Simulation summary

LaY₂ScO₆ (space group Cm, no. 8) by HSE06 -> computed band gap 5.1 eV
B8O (space group C2/m) by r²SCAN -> computed band gap 2.6 eV
NaLuO₂ (space group R3m, no. 160), using the NaScO₂ cell parameters by B3PW91 -> computed band gap 6.2 eV
V₅Al (space group P4/mmm, no. 123) by HSE06 -> computed band gap 0.0 eV
CeCoGeH (space group P4/nmm, no. 129), (110) biaxial strain, ε = -1.6% by r²SCAN -> computed band gap 0.0 eV
LaGe3N5 (space group P212121) by HSE06 -> computed band gap 4.0 eV
NiPd₄Se (space group C2/m, no. 12) by WC -> computed band gap 0.0 eV
AgInSiTe4 (space group I-4) by HSE06 -> computed band gap 1.9 eV
Sr₂LaFeO₆ (space group Fm3̄m, no. 225) by BLYP (remark: not the ground state) -> computed band gap 0.4 eV
Cs₂NbBr₄I₂ (space group I4/mmm, no. 139) by GGA-PBEsol -> computed band gap 0.0 eV
(101̄0) Cd₅ZnTe₆ surface (space group P31m, no. 157), 20.4 Å slab by HSEsol -> computed band gap 1.9 eV
CaAu11Sn (space group C2/m) by r²SCAN -> computed band gap 0.0 eV
InIBr₂ (space group C2/m, no. 12) by HSE06 -> computed band gap 3.0 eV
Ca3Mn2O7 (space group I4/mmm) by r2SCAN+U -> computed band gap 1.2 eV [experiment: Ca3Mn2O7 (Cmc21): band gap 1.29 eV (polycrystal, 295 K, diffuse reflectance)]
Ti2Fe2Ir2AlGa (space group P-4m2), 1 + 1 superlattice by GGA-PBEsol (remark: doubtful: the gap is so narrow that the bands may be crossed or inverted) -> computed band gap 0.0 eV
Ga₂Al₂PAs₃ (space group Cm, no. 8) by r²SCAN -> computed band gap 1.4 eV
Li2HoSbS4 (space group P2/m) by r²SCAN (remark: 4f levels left out) -> computed band gap 1.7 eV
Ba3Au3O (space group C2/m) by HSE06 -> computed band gap 0.0 eV
NbSnSSe₃ (space group P3m1, no. 156) by HSE06 -> computed band gap 0.0 eV
MoGaAs (space group Fdd2, no. 43) by HSE06 -> computed band gap 0.0 eV
Li₂ZrWN₄ (space group Pmn2₁, no. 31) by HSE06 -> computed band gap 3.2 eV
PbCu4Co6Mn2O16 (space group C2/m) by r2SCAN+U -> computed band gap 1.7 eV
GaAl3As4 (space group P-43m), +1.5% biaxial strain in the (001) plane by HSE06 -> computed band gap 1.8 eV [experiment: unstrained Ga0.25Al0.75As (alloy, F-43m): band gap 2.0 eV (300 K, indirect, Schottky barrier photoresponse)]
C₁₄H₁₅NO₂ (space group P1̄, no. 2) by r2SCAN+rVV10 -> computed band gap 3.0 eV
CsRb2AlSb2 (space group Ibam) by HSE06 -> computed band gap 1.1 eV
Sn₆Se₅S (space group C2/m, no. 12) by r2SCAN+rVV10 -> computed band gap 0.0 eV
Dy₂InTe (space group P4/mmm, no. 123) by r²SCAN (remark: 4f levels left out) -> computed band gap 0.0 eV
LiCu₂O₂ (space group Pnma, no. 62) by HSE06 -> computed band gap 2.4 eV
K₂SiO₃ (space group P2₁/c, no. 14) by vdW-DF3-opt2 -> computed band gap 3.8 eV
Sr₅As₄ (space group Cmce, no. 64) by r2SCAN+rVV10 -> computed band gap 0.7 eV
VRuIrPt (space group Pmmm, no. 47) by PBEsol+SOC -> computed band gap 0.0 eV
CsNa₃I₄ (space group Cmmm, no. 65) by r2SCAN+rVV10 -> computed band gap 3.9 eV